Calculated properties

formula, space group, system, functional, remark, result, experiment
La₂CoGe, R3m, cell parameters taken from La₂CoSi, PET-OMat-S (machine-learned potential), without LO-TO splitting, highest-frequency Γ mode without LO–TO splitting 269 cm-1, -
Sn₄SbTe₇, P-3m1, -, r2SCAN+rVV10, -, Sb-site Vzz 2.64 ×10²¹ V/m²; asymmetry parameter η of the Sb EFG tensor 0.00; magnitude of the Sb quadrupole coupling constant 34.6 MHz; highest ν_NQR(Sb) 10.4 MHz, -
Ca₃Cd₃PdO₈, R-3m, -, r2SCAN, -, hull distance 0.0 meV/atom; cohesive energy per atom 4.36 eV/atom; density 5.60 g/cm^3, -
Ca₃Ni₈Au, R3m, -, r2SCAN, -, orbital-resolved DOS at EF for Ca 3d (eV⁻¹ per Ca atom) 0.18; orbital-resolved DOS at EF for Ni 3d (eV⁻¹ per Ni atom) 0.83; orbital-resolved DOS at EF for Au 5d (eV⁻¹ per Au atom) 0.067, -
AgRhCo, Pmm2, -, PBEsol, -, "near-Fermi-level density of states (DOS, window half-width ≈ 0.4 eV) 1.142 states/eV per atom; spin polarization near EF -26.00 %; largest atomic spin magnetic moment 1.805 μ_B", -
hafnium vanadate, Pa-3, "Ge_O defect (next to 2 V), 1/28 substitution", r2SCAN+D3(BJ)-ATM, "doubtful: differences from other cells or methods may come from unequal k-meshes, smearings or other settings", largest atomic spin magnetic moment 0.500 μ_B, -
Rb₂U₂HfTe₆, C2/m, -, r2SCAN+rVV10, -, ΔEf -1.14 eV/atom, -
Al₄C₂SeS, I-4, -, r2SCAN, -, high-frequency dielectric constant ε∞ 6.32; lattice contribution to the permittivity ε_latt 4.01; index of refraction (n) 2.51; birefringence 0.073; below-gap reflectance 0.186; electronic dipole polarizability 19.3 Å³ per formula unit, -
ordered Mg₀.₂₅Hg₀.₂₅Zn₀.₅Te₀.₅Se₀.₅, C2, -, HSE06, -, "orientationally averaged effective hole mass (harmonic average) 0.314 mₑ; isotropic shear modulus μ (Hill approximation) 19.92 GPa; Hill-averaged Young's modulus 52.52 GPa; maximum phonon frequency at Γ (simulation cell) 291.9 cm-1; energy of mixing ΔE_mix (reference states: MgHgZn₂Se₄ and MgHgZn₂Te₄, both in space group I-42m) 9.943 meV/atom; ν (Hill average) 0.318", -
KZn4Sb3O12, R3, -, r2SCAN, -, highest polar longitudinal optical phonon frequency 722 cm-1, -
orthoenstatite-type magnesium metagermanate, -, "(001) biaxial strain, ε = -1.5%", r2SCAN, -, E_strain 3.678 meV/atom; ⟨σ∥⟩ (tension positive) -3.523 GPa, -
Pd₂HfGe, Cmcm, -, r2SCAN, -, "mean ε2 over 800–2500 nm (interband only, no Drude term) 18", -
zinc telluride, -, -, r2SCAN+rVV10, -, density 5.70 g/cm^3; cohesive energy per atom 2.63 eV/atom, "density 5.636 g/cm³ (zincblende), cohesive energy 2.31 eV per atom (Born-Haber cycle)"
La₃CuGeS₇, P6₃, "Hᵢ defect, growth conditions giving the lowest defect formation energy", r2SCAN with HSE06 band edges, -, E_form (EF at midgap) 1.69 eV, -
YMg₄Pd₂, P4₂/mnm, -, r2SCAN, -, optical absorption per unit volume of a small spherical particle in water between 400 and 700 nm 27 μm²/μm³; optical absorption per unit volume of a small spherical particle in water between 700 and 1350 nm 3.9 μm²/μm³, -
Mg₅Cd₂Ga, I4/mcm, -, "r2SCAN, from the optical spectrum", -, plasma frequency of the Drude term 5.84 eV, -
Y₂CuAl₈, P4/mmm, -, r2SCAN, -, optical absorption per unit volume of a small spherical particle in water between 400 and 700 nm 9.4 μm²/μm³; optical absorption per unit volume of a small spherical particle in water between 700 and 1350 nm 5.5 μm²/μm³, -
CuInW2O8, C2/c, "F on O's site, site 8f at 0.13 0.32 0.1, in the growth that favours it most", r2SCAN with HSE06 band edges, -, E_form (EF at midgap) 1.21 eV, -
PtGaO₄, I4₁md, -, r2SCAN, -, average net Bader charge per Pt atom 1.88 e; average net Bader charge per Ga atom 2.05 e; average net Bader charge per O atom -0.98 e, -
Rb₂PdO₂, Immm, "F_O defect, 1/14 substitution", HSE06, -, calculated widest gap in the density of states around EF 2.486 eV; calculated ε(lowest unoccupied) − ε(highest occupied) 2.486 eV; net spin magnetic moment per cell 1 μ_B; largest atomic spin magnetic moment 0.658 μ_B, -
PdPtGe₂, P-3m1, -, r2SCAN, -, free-carrier plasma frequency 6.97 eV; root mean square (RMS) electron velocity on the Fermi surface 8.26 ×10⁵ m/s; product of resistivity and mean free path 9.11 ×10⁻¹⁶ Ω m²; lowest Drude plasma frequency 5.53 eV; maximum plasma energy ħω_p 7.59 eV; ρλ product along the best axis 7.73 ×10⁻¹⁶ Ω m², -
TlTmSe₂, R-3m, -, r2SCAN+rVV10 shifted to the HSE06 gap, 4f levels left out, calculated optical absorption onset relative to Eg 1.36 eV; direct optical absorption onset E_onset at 10 μm⁻¹ 3.37 eV; optical absorption coefficient for vertical transitions at a wavelength of 589 nm 0.00 per μm; ideal solar conversion efficiency of a 0.5 micron thick PV cell without phonon-assisted absorption 3.2 %, -
MgAg₂SiS₄, P-42m, -, r2SCAN, -, average volume per atom 21.7 A^3/atom, -
Fd-3m Si(110) on P21/c Ba2TiO4(10-1), -, -, r2SCAN+rVV10 with HSE06 band edges, -, valence band offset (Si relative to Ba₂TiO₄) 3.57 eV; conduction band offset (Si relative to Ba₂TiO₄) -1.08 eV, -
Y₂VRu₅Si₂, P4/mbm, -, r2SCAN, -, mean Bader basin volume V_Bader of Y 13.4 Å3; mean Bader basin volume V_Bader of V 10.7 Å3; mean Bader basin volume V_Bader of Ru 19.4 Å3; mean Bader basin volume V_Bader of Si 10.8 Å3, -
beta-bismuth orthoniobate, -, -, HSE06, -, average volume per atom 13.8 A^3/atom, volume 13.55 Å³/atom (diffraction)
PbSnO₃/BaZr₀.₅Hf₀.₅O₃ on BaZr₀.₅Hf₀.₅O₃(001), -, -, a dielectric-dependent hybrid + SOC, this method failed a lab check: barrier for electrons, conduction band offset (BaZr₀.₅Hf₀.₅O₃ relative to PbSnO₃) 1.876 eV, -
NbCo₂, P6₃/mmc, "(0001) biaxial strain, ε = -1.6%", r2SCAN, -, "near-Fermi-level density of states (DOS, window half-width ≈ 0.4 eV) 1.315 states/eV per atom; spin polarization near EF -9.50 %; largest atomic spin magnetic moment 1.298 μ_B", -
TlCeIn₂I₆, R3, -, r2SCAN+U shifted to the HSE06 gap, -, no(589 nm) 2.13; c-axis refractive index at 589 nm 2.09, -
MgS, F-43m, -, r2SCAN, -, work of adhesion at the interface with Mg(0001) calculated with the r2SCAN functional 0.42 J m-2; interfacial energy with Mg(0001) (r2SCAN) 0.86 J m-2; Wad/W_coh with Mg(0001) (r2SCAN) 0.345, -
Zn2InCrS5, P3m1, -, r2SCAN+rVV10, -, energy above the convex hull of competing phases 50 meV/atom, -
FePt₄(101) surface, I4/m, "terminated by half a layer of Fe, with Pt beneath", r2SCAN, -, directionally averaged tensile surface stress 1.6 N/m, -